Calculated properties

r2SCAN, harmonic, at constant volume run on stannite Cu2HgSe4Sn [I-42m, #121], element: Cu finished: harmonic heat capacity at 298 K by r2SCAN = 192.0 J/(mol K)
PBEsol run on AlNaSi [P4/nmm, #129], at 6 GPa finished: lowest optical phonon at the zone centre (negative if imaginary) = 122.6 cm⁻¹, mean linear thermal expansion coefficient at 300 K = 11.96 10⁻⁶/K, thermal expansion coefficient across the c axis at 300 K = 11.23 10⁻⁶/K, thermal expansion coefficient along the c axis at 300 K = 13.41 10⁻⁶/K, mean Grüneisen parameter at 300 K = 1.210, heat capacity at constant pressure at 300 K = 67.35 J/(mol K)
PBEsol run on Na [Im-3m], at 6 GPa finished: heat capacity at constant pressure at 300 K = 24.59 J/(mol K), entropy at 298.15 K = 39.71 J/(mol K) [expt.: Na (Im-3m) at ambient pressure: heat capacity 28.2 J/(mol K) (298.15 K, evaluated compilation); Na (bcc, Im-3m) at ambient pressure: standard entropy 51.3 J/(mol K) (298 K)]
PET-OMAD, anharmonic (SCPH), at 300 K, on a structure that the potential relaxed and DFT didn't run on GeSY2 [I4_1/amd, #141], temperature: 300 finished: volume at 300 K by SCPH in a learned potential = 22.82 Å³ per atom, vibrational entropy at 300 K by SCPH in a learned potential = 127.6 J/(mol K)
PET-OMAD-S (machine-learned potential) run on wolframite-type scandium orthotantalate (ScTaO4) finished: lowest optical phonon at the zone centre (negative if imaginary) = 112.1 cm⁻¹, mean linear thermal expansion coefficient at 300 K = 4.043 10⁻⁶/K, mean Grüneisen parameter at 300 K = 0.781, heat capacity at constant pressure at 300 K = 113.58 J/(mol K), entropy at 298.15 K = 108.72 J/(mol K)
a learned potential, harmonic, on a structure that the potential relaxed and DFT didn't run on calcium monoaluminate (CaAl2O4) [P2_1/c, #14] finished: zero-point energy by a learned potential = 83.2 meV per atom, vibrational entropy at 298 K by a learned potential = 110.6 J/(mol K) [expt.: standard entropy 114.2 J/(mol K) (298.15 K)]
PBEsol, quasi-harmonic to first order, at constant pressure run on I2LiTl [I4/mcm, #140] finished: heat capacity at constant pressure at 300 K by PBEsol = 105.6 J/(mol K)
PET-OMAD-S (machine-learned potential) run on baddeleyite-type titania (TiO2) [P2_1/c, #14] finished: lowest optical phonon at the zone centre (negative if imaginary) = 136.6 cm⁻¹, mean linear thermal expansion coefficient at 300 K = 7.566 10⁻⁶/K, mean Grüneisen parameter at 300 K = 1.417, heat capacity at constant pressure at 300 K = 54.81 J/(mol K), entropy at 298.15 K = 43.05 J/(mol K) [expt.: TiO2 (phase not stated): standard entropy 50.33 J/(mol K) (298 K); TiO2 (rutile, P42/mnm): linear thermal expansion coefficient 8.3 10⁻⁶/K (ceramic), Grüneisen parameter 1.3 (298 K), heat capacity 13.16 cal/(mol K) (298 K)]
PBEsol, quasi-harmonic to first order, at constant pressure run on Au2Si2Y [I4/mmm, #139] finished: heat capacity at constant pressure at 300 K by PBEsol = 119.5 J/(mol K)
PBEsol, harmonic run on CdH4Na2 [Fddd, #70] finished: ratio of the lowest phonon gap's upper edge to its lower (1 if there is no gap) by PBEsol = 1.87, zero-point energy by PBEsol = 99.2 meV per atom, vibrational entropy at 298 K by PBEsol = 148.4 J/(mol K), harmonic heat capacity at 298 K by PBEsol = 110.6 J/(mol K)
a learned potential, harmonic, at constant volume, on a structure that the potential relaxed and DFT didn't run on Na3PO2S2 [Cm] finished: harmonic heat capacity at 298 K by a learned potential = 161.6 J/(mol K)
PET-MAD, harmonic (on a structure that the potential relaxed and DFT didn't) run on CuI4LiTl2 [I-42m, #121], element: Cu finished: ratio of the lowest phonon gap's upper edge to its lower (1 if there is no gap) by a learned potential = 1.18, zero-point energy by a learned potential = 15.5 meV per atom, vibrational entropy at 298 K by a learned potential = 440.8 J/(mol K), harmonic heat capacity at 298 K by a learned potential = 195.2 J/(mol K), mean frequency of Cu's vibrations by a learned potential = 86 cm⁻¹, root-mean-square displacement of Cu along one axis at 298 K by a learned potential = 0.198 Å